First-principles data

Cs4SrSn3Se9 [R3] by r2SCAN+rVV10 and r2SCAN → stiffness matrix element C15 -1.3 GPa
Ba2Ni4Ga3Ge [P-4m2] by r²SCAN → plasma energy 4.13 eV, Fermi-surface rms average of v_F 4.46 ×10⁵ m/s, λ × ρ_0 13.4 ×10⁻¹⁶ Ω m², minimum plasma energy ħω_p 2.40 eV, largest intraband plasma frequency 4.77 eV, ρλ product along the best axis 10.2 ×10⁻¹⁶ Ω m²
orthorhombic MgZn₂Te₃ (magnesium zinc telluride) [C222₁] by LMBJ → calculated electronic band gap 2.64 eV
La4Ir2Au5 [P2/m] by r²SCAN → cell volume per atom 24.5 A^3/atom
triclinic C₂₄H₁₈CuN₂O₈ [P1̄] by r2SCAN+rVV10 → mean Bader atomic volume of nitrogen 11.9 Å3, mean Bader atomic volume of hydrogen 5.3 Å3, mean Bader atomic volume of copper 9.8 Å3, mean Bader atomic volume of carbon 9.9 Å3, mean Bader atomic volume of oxygen 16.0 Å3
orthorhombic Sc₃RhO (scandium rhodium oxide) [Cmcm] by r²SCAN → occupation n_3d per Sc atom 1.7, band center ε_3d − E_F of occupied Sc states -2.12 eV, occupation n_4d per Rh atom 8.4, band center ε_4d − E_F of occupied Rh states -2.92 eV, occupation n_2p per O atom 5.0, band center ε_2p − E_F of occupied O states -6.38 eV
triclinic C₂₁H₃₄O₄SSi [P1] by r2SCAN+rVV10 shifted to the HSE06 gap → refractive index in the long-wavelength limit 1.65, high-frequency dielectric constant 2.72, n(589 nm) 1.67, optical anisotropy Δn in the long-wavelength limit 0.111, birefringence at 589 nm 0.127, reciprocal dispersive power 40
cubic Ta₃CoAl₂C (tantalum cobalt aluminum carbide) [Fd3̄m] by r²SCAN → Im ε_inter at ħω = 0.5 eV 66, Im ε_inter at ħω = 0.75 eV 62, Im ε_inter at ħω = 1 eV 38, Im ε_inter at ħω = 1.25 eV 23, Im ε_inter at ħω = 1.5 eV 26, Im ε_inter at ħω = 2 eV 24
Pb4HgSSe4 [R3m] by r²SCAN → formation energy -0.42 eV atom⁻¹
monoclinic Rb₂Zn₂OSe₂ [C2/m], uniaxially strained by +2% along [100], zero transverse strain by r²SCAN (remark: without LO-TO splitting) → highest-frequency Γ mode without LO–TO splitting 624 cm^-1
monoclinic Ni₃Sb₄ (nickel antimonide) [C2/m], under 2.5 GPa by PBEsol → cell volume per atom 17.8 A^3/atom
tetragonal W₂FePt intermetallic [I4/mmm] by r²SCAN → cell volume per atom 14.6 A^3/atom
monoclinic In₃P₂As [Pm], neutral In_{As} defect (site 2 of 2), 24-site supercell, all Δμ = 0 relative to the elemental phases by r²SCAN (remark: doubtful) → formation enthalpy 2.32 eV
Mn2Pd3Pt3 [Pmmm] by r²SCAN → EFG V_zz (Mn) -0.73 ×10²¹ V/m², EFG asymmetry parameter η at the Mn site 0.73, Mn quadrupolar coupling constant C_Q (absolute value) 5.80 MHz, highest nuclear quadrupole resonance frequency of manganese 1.60 MHz
trigonal BaPdIrO₆ (barium palladium iridium oxide) [P312] by HSE06 → high-frequency dielectric constant 6.49, RI 2.55, Δn 0.862, reflectance in the transparent region below the gap 0.190, electronic polarisability 21.1 Å³ per formula unit
orthorhombic C₄H₇AsO₂S₂ [Fdd2] by r2SCAN+rVV10 → electron effective mass 2.30 m₀
monoclinic V₆SiC₃ [P2₁/m], neutral Vac_{V} defect (site 3 of 6), 40-site supercell, all Δμ = 0 relative to the elemental phases by PBEsol → formation enthalpy 2.40 eV
LaYO3 [P2/m] by SevenNet-l3i5 (machine-learned potential) → cell volume per atom 15.3 A^3/atom
orthorhombic Ca₃Au₇Si₄ (calcium gold silicide) [Imm2] by r²SCAN → abs. cross section per particle volume (small sphere in water, 400–700 nm) 15 μm²/μm³, abs. cross section per particle volume (small sphere in water, 700–1350 nm) 5.7 μm²/μm³
orthorhombic NbI₂F₂ [Immm] by r2SCAN+rVV10 → VB1–VB2 splitting 0.09 eV
hexagonal Sr₃Ta₆Si₄O₂₆ [P6̄2m], V_{Ta} defect, under the most favorable growth conditions for the defect by r2SCAN with HSE06 band edges (remark: further charges may be stable) → formation energy for E_F in the middle of the band gap 6.94 eV
cubic SrGeO₃ [Pm3̄m] by RPBE → B_0 142 GPa [experiment: bulk modulus = 203 GPa (powder, synchrotron X-ray diffraction at 22-55 GPa)]
I-4 BAsO4(100) on F-43m InSb(110) by r2SCAN+rVV10 → work of separation W_sep 0.423 J/m², shortest nearest-neighbor distance across the interface 2.35 Å, interfacial dipole 0.0773 eV
cubic PbPtTe (lead platinum telluride) [P2₁3] by r²SCAN → net magnetic moment μ 0.00 Bohr magnetons per atom